Calculated properties

We ran PBE on Mo₃Mg₄O₁₃ in I4̄2m and found that its volume is 16 Å³ per atom. When Cs4Ag3Cl3 in R-3m is calculated with vdW-DF-cx, the volume is 37 Å³ per atom. In experiments on FeGe (P213), the volume is 12.89 Å³/atom (diffraction). We ran r2SCAN on monoclinic FeGe and found that its volume is 14 Å³ per atom. We ran r2SCAN on CdAu₂Th in Fm3̄m and found that its volume is 22 Å³ per atom.